DFT results

Within r2SCAN+rVV10, the (011) facet of UTe4Br5 [P-1, #2] (top layer Br, then U) is found to have a filled surface states above valence top of 0.12 eV and a tensile surface stress averaged over directions of 0.0 N/m.
Within PET-MAD-S 1.6 (machine-learned potential), Ga$_3$AlNSb$_3$ [R3m, #160] is found to have a volume of 24.6 Å³/atom.
Within PET-MAD-S 1.6 (machine-learned potential), ScNi$_4$Au [F-43m, #216] (+2.4% strain applied along the [111] axis) is found to have a lowest optical phonon at the zone centre (negative if imaginary) of 109.9 cm⁻¹.
TaIrGa [P-6m2, #187] was studied in r2SCAN, where its reflectance (450 nm) equals 59 %, its reflectance (550 nm) equals 48 %, its reflectance (633 nm) equals 43 % and its reflectance (650 nm) equals 43 %.
Within HSE06, C7H4AgNO2S2 [P21/c] is found to have a computed least direct gap of 2.61 eV and a computed band gap with spin-orbit coupling of 2.57 eV.
Y$_2$SiTe [C2/m, #12] was studied in PBEsol, where its volume equals 26.1 Å³/atom.
Within r2SCAN, ScCuSi2 [Cmcm] is found to have an interband ε2 (0.5 eV) of 60, an interband ε2 (0.75 eV) of 53, an interband ε2 (1 eV) of 46, an interband ε2 (1.25 eV) of 41, an interband ε2 (1.5 eV) of 27 and an interband ε2 (2 eV) of 22.
Within r2SCAN, Ni$_5$Ge$_3$ [Cmmm, #65] is found to have a permittivity at 633 nm (ε1) of -2.5 and a permittivity at 633 nm (ε2) of 17.
Within r2SCAN, a self-trapped hole (STH) in Sr$_2$GaNbO$_6$ [I4/m, #87] is found to have a trapping energy of 0.39 eV, a level above valence band of 1.46 eV, a distortion energy of 1.07 eV and a hopping barrier of 0.24 eV.
BaRhInSn [R3m, #160] was studied in r2SCAN, where its elastic constant (C11) equals 104 GPa, its elastic constant (C12) equals 55.1 GPa, its elastic constant (C13) equals 37.7 GPa, its elastic constant (C33) equals 62.0 GPa, its elastic constant (C44) equals 25.3 GPa and its elastic constant (C14) equals -2.3 GPa.
the BAs(110)/TiCo$_2$ interface was studied in r2SCAN with HSE06 band edges (remark: this method failed its lab check), where its electron barrier equals 1.32 eV and its hole barrier equals 0.44 eV.
ZnWO4 [P2/c] was studied in a hybrid's calculation of manganese's light (HSE06 ΔSCF on r2SCAN+U's structure, scaled to measurement), where its energy of Mn²⁺'s emission equals 1.732 eV.
A sheet of Ga2SeS [P2/m] (2 layers) was studied in r2SCAN+D4, where its cleavage energy equals 0.25 J/m2.
Sc3Sn [I4/mmm] was studied in r2SCAN, where its net magnetic moment equals 0.23 μB/atom.
Within HSE06, PdPtF$_6$ [R-3, #148] (remark: doubtful: it relaxed to a cell whose proportions differ from the given one's by over 8%) is found to have a volume of 14.6 Å³/atom. Measurements on PdPtF6 (R-3) find a volume of 13.11 Å³/atom (diffraction).
Within r2SCAN+U shifted to the HSE06 gap, NiPdF$_6$ [Fm-3m, #225] is found to have an onset of direct absorption at 10 per μm of 4.07 eV, a direct absorption at 589 nm of 0.00 per μm and an efficiency of an ideal solar cell 0.5 μm thick by direct absorption of 2.7 %.